When beta-krypton difluoride in P4₂/mnm is calculated with DFT-HSE06, the calculated minimum direct band gap is 5.04 eV and the calculated SOC-corrected band gap is 4.77 eV.
We ran r2SCANh on CuPdO₃ in Cmmm and found that its calculated minimum direct band gap is 1.17 eV, its crystallographic density D_x is 6.93 g/cm³ and its E_compound − E_competing phases is 41 meV/atom.
When Li₂AgSiO₄ in P4₂/m is calculated with DFT-HSE06, the calculated minimum direct band gap is 2.18 eV.
We ran DFT-r2SCAN on Co₃Pd₂O₉ in P1̄ and found that its calculated minimum direct band gap is 0.14 eV.
When SrAsO3 in Cm is calculated with DFT-HSE06, the calculated minimum direct band gap is 4.97 eV and the calculated SOC-corrected band gap is 4.45 eV.
When MgAs2O6 in Pbcn is calculated with DFT-HSE06, the calculated minimum direct band gap is 5.22 eV, the calculated SOC-corrected band gap is 5.22 eV, the crystallographic density D_x is 3.88 g/cm³ and the E_compound − E_competing phases is 18 meV/atom.
When NaSn₃P₃ in Pmc2₁ is calculated with r2SCAN+rVV10, the calculated minimum direct band gap is 1.61 eV and the calculated SOC-corrected band gap is 1.26 eV.
We ran DFT-HSE06 on Ca₂LaRhO₆ in P2₁/c and found that its calculated minimum direct band gap is 1.52 eV.
When Fr2LiMoI6 in Fm-3m is calculated with DFT-HSE06, the calculated minimum direct band gap is 2.43 eV.
When Li₆CuB₄O₁₀ in P1 is calculated with DFT-r2SCAN, the calculated minimum direct band gap is 2.45 eV.
We ran DFT-HSE06 on KC₄O₃SF₉ in P1̄ and found that its calculated minimum direct band gap is 7.59 eV and its calculated SOC-corrected band gap is 7.59 eV.
We ran r2SCAN+rVV10 on Ba₂LuInS₅ in Cmc2₁ and found that its calculated minimum direct band gap is 2.18 eV.
When Ni₂(OH)₃Cl in R3̄m is calculated with DFT-HSE06, the calculated minimum direct band gap is 4.72 eV.
We ran DFT-HSE06 on MgBe₂F₆ in C2/c and found that its calculated minimum direct band gap is 10.36 eV and its calculated SOC-corrected band gap is 10.34 eV.
When LaNbO4 (C2/c) is measured, the optical gap is 4.35 eV (from a fit that allows for excitons, at an unstated temperature, by diffuse reflectance, on a powder). When LaNbO4 (monoclinic fergusonite, C2/c) is measured, the band gap is 4.35 eV (powder, UV-vis diffuse reflectance). When LaNbO4 (monoclinic, C2/c) is measured, the density is 5.906 g/cm³ (powder, X-ray density, XRD unit cell). We ran DFT-HSE06 on scheelite lanthanum niobate and found that its calculated minimum direct band gap is 5.93 eV, its calculated SOC-corrected band gap is 5.88 eV, its crystallographic density D_x is 5.80 g/cm³ and its E_compound − E_competing phases is -84 meV/atom.
We ran DFT-HSE06 on CsTbTeCl₂ in P4/mbm (remark: 4f levels left out) and found that its calculated minimum direct band gap is 2.37 eV.
When Ra₂ZnBi₂ in Ibam is calculated with DFT-HSE06, the calculated minimum direct band gap is 0.78 eV, the calculated SOC-corrected band gap is 0.11 eV and the calculated direct gap E_g,dir with spin-orbit coupling included is 0.11 eV.
We ran DFT-HSE06 on Na₂MgCuH₅ in Cmc2₁ and found that its calculated minimum direct band gap is 4.12 eV and its calculated SOC-corrected band gap is 3.70 eV.
When Sr6ScAl(BO3)6 in R-3 is calculated with DFT-r2SCAN, the calculated minimum direct band gap is 5.40 eV.
When CsIn₂Br₃ in Pmc2₁ is calculated with DFT-HSE06, the calculated minimum direct band gap is 2.27 eV and the calculated SOC-corrected band gap is 1.91 eV.
When Fe₈O₉ in P1̄ is calculated with DFT-HSE06, the calculated minimum direct band gap is 1.83 eV.
When Mg₄Mo₂O₉ in P3̄c1 is calculated with HSEsol, the calculated minimum direct band gap is 1.50 eV, the calculated SOC-corrected band gap is 1.44 eV, the crystallographic density D_x is 4.70 g/cm³ and the E_compound − E_competing phases is 67 meV/atom.
We ran DFT-HSE06 on Ba₃Ru₂O₁₀ in Cm and found that its calculated minimum direct band gap is 2.00 eV.
When RbUOBr4 in C2/m is calculated with DFT-HSE06, the calculated minimum direct band gap is 3.23 eV.
When wurtzite-derived zinc titanium nitride is calculated with DFT-HSE06, the calculated minimum direct band gap is 3.97 eV and the calculated SOC-corrected band gap is 3.53 eV.
We ran GW (G0W0@r2SCAN) on Ga₂AlSb₃ in I4̄m2 and found that its calculated minimum direct band gap is 1.22 eV, its QP renormalization factor Z_VBM is 0.77, its quasiparticle weight at the conduction band minimum is 0.78, its calculated SOC-corrected band gap is 1.01 eV and its calculated direct gap E_g,dir with spin-orbit coupling included is 1.01 eV.
When sillenite Bi₁₂TiO₂₀ is calculated with revPBE+D3, the calculated minimum direct band gap is 2.76 eV.
We ran DFT-HSE06 on C18H16BrFO2 in P1 and found that its calculated minimum direct band gap is 4.92 eV and its calculated SOC-corrected band gap is 4.85 eV.
We ran DFT-HSE06 on CeCr₆S₈ in R3̄ and found that its calculated minimum direct band gap is 0.55 eV.
When CsMn₂SbCl₈ in R32 is calculated with DFT-HSE06, the calculated minimum direct band gap is 3.83 eV and the calculated SOC-corrected band gap is 3.56 eV.
When Rb₂AgPSe₄ in P1̄ is calculated with r2SCAN+rVV10, the calculated minimum direct band gap is 1.77 eV.
We ran r2SCAN+rVV10 on RbSrScCl₆ in P3̄1c and found that its calculated minimum direct band gap is 4.71 eV.